Electron affinity
- scandium (Sc): 0.18 eV
- sodium (Na): 0.55 eV
- thallium (Tl): 0.32 eV
- ruthenium (Ru): 1.05 eV
- zinc (Zn): no stable anion
- phosphorus (P): 0.75 eV
- krypton (Kr): no stable anion
- iodine (I): 3.06 eV
- cobalt (Co): 0.66 eV
- astatine (At): 2.42 eV